Simulation summary

According to r2SCAN, NaSrZn$_2$F$_8$ (I$\bar{4}$) has a ΔE$_{hull}$ of 74 meV per atom, an E$_{coh}$ per atom of 3.86 eV atom⁻¹, an electronic density of states at the Fermi level N(E$_F$) of 0.67 per eV per atom, an unenhanced Sommerfeld coefficient γ of 19.1 mJ/(mol K²) and a D$_{calc}$ of 4.01 g/cm3.

According to r2SCAN+rVV10, Bi$_2$SbAs (R$\bar{3}$m) has a ΔE$_{hull}$ of 67 meV per atom, an E$_{coh}$ per atom of 2.70 eV atom⁻¹, an electronic density of states at the Fermi level N(E$_F$) of 0.13 per eV per atom, an unenhanced Sommerfeld coefficient γ of 1.20 mJ/(mol K²), a D$_{calc}$ of 8.81 g/cm3 and an E$_{form}$ (SOC) of 0.085 eV atom⁻¹.

At the r2SCAN level, SrLa$_3$Rh (P6$_3$/mmc) shows a ΔE$_{hull}$ of 81 meV per atom, an E$_{coh}$ per atom of 4.11 eV atom⁻¹, an electronic density of states at the Fermi level N(E$_F$) of 1.07 per eV per atom, an unenhanced Sommerfeld coefficient γ of 12.65 mJ/(mol K²) and a D$_{calc}$ of 5.29 g/cm3.

At the r2SCAN level, HfPt$_{12}$In$_3$ (P4/mmm) shows a ΔE$_{hull}$ of 0.0 meV per atom, an E$_{coh}$ per atom of 5.74 eV atom⁻¹, an electronic density of states at the Fermi level N(E$_F$) of 0.66 per eV per atom, an unenhanced Sommerfeld coefficient γ of 24.6 mJ/(mol K²), a D$_{calc}$ of 18.41 g/cm3 and an E$_{form}$ (SOC) of -0.604 eV atom⁻¹.

According to r2SCAN, LaAgAsO (P4/nmm) has a ΔE$_{hull}$ of 70 meV per atom, an E$_{coh}$ per atom of 4.96 eV atom⁻¹, an electronic density of states at the Fermi level N(E$_F$) of 0.55 per eV per atom, an unenhanced Sommerfeld coefficient γ of 5.24 mJ/(mol K²) and a D$_{calc}$ of 7.07 g/cm3.

According to r2SCAN, Pd$_3$BiP (Imma) has a ΔE$_{hull}$ of 87 meV per atom, an E$_{coh}$ per atom of 3.93 eV atom⁻¹, an electronic density of states at the Fermi level N(E$_F$) of 0.35 per eV per atom, an unenhanced Sommerfeld coefficient γ of 4.15 mJ/(mol K²), a D$_{calc}$ of 9.95 g/cm3 and an E$_{form}$ (SOC) of -0.305 eV atom⁻¹.

At the r2SCAN level, CeRuSi (P4/nmm) shows a ΔE$_{hull}$ of 9 meV per atom, an E$_{coh}$ per atom of 5.81 eV atom⁻¹, an electronic density of states at the Fermi level N(E$_F$) of 1.00 per eV per atom, an unenhanced Sommerfeld coefficient γ of 7.08 mJ/(mol K²) and a D$_{calc}$ of 7.31 g/cm3. Experiment gives it a Sommerfeld coefficient of 174.9 mJ/(mol K²) (from the specific heat).

According to r2SCAN, Ta$_2$W$_3$Mo$_2$ (C2/m) has a ΔE$_{hull}$ of 33 meV per atom, an E$_{coh}$ per atom of 7.40 eV atom⁻¹, an electronic density of states at the Fermi level N(E$_F$) of 0.44 per eV per atom, an unenhanced Sommerfeld coefficient γ of 7.21 mJ/(mol K²), a D$_{calc}$ of 16.07 g/cm3 and an E$_{form}$ (SOC) of -0.107 eV atom⁻¹.

At the r2SCAN level, Ag2NiCr3Se8 (R-3m) shows a ΔE$_{hull}$ of 15 meV per atom, an E$_{coh}$ per atom of 3.48 eV atom⁻¹, an electronic density of states at the Fermi level N(E$_F$) of 0.32 per eV per atom, an unenhanced Sommerfeld coefficient γ of 10.5 mJ/(mol K²) and a D$_{calc}$ of 5.92 g/cm3.

At the r2SCAN level, Ni2ZnAl (Fm-3m) shows a ΔE$_{hull}$ of 7 meV per atom, an E$_{coh}$ per atom of 4.05 eV atom⁻¹, an electronic density of states at the Fermi level N(E$_F$) of 0.50 per eV per atom, an unenhanced Sommerfeld coefficient γ of 4.68 mJ/(mol K²) and a D$_{calc}$ of 7.47 g/cm3.

According to r2SCAN, D019 MgCd3 (P63/mmc) has a ΔE$_{hull}$ of 0.0 meV per atom, an E$_{coh}$ per atom of 1.29 eV atom⁻¹, an electronic density of states at the Fermi level N(E$_F$) of 0.28 per eV per atom, an unenhanced Sommerfeld coefficient γ of 2.60 mJ/(mol K²) and a D$_{calc}$ of 7.14 g/cm3.

According to r2SCAN, Sr$_4$CaPd$_2$ (Ima2) has a ΔE$_{hull}$ of 86 meV per atom, an E$_{coh}$ per atom of 2.83 eV atom⁻¹, an electronic density of states at the Fermi level N(E$_F$) of 0.54 per eV per atom, an unenhanced Sommerfeld coefficient γ of 8.89 mJ/(mol K²) and a D$_{calc}$ of 3.73 g/cm3.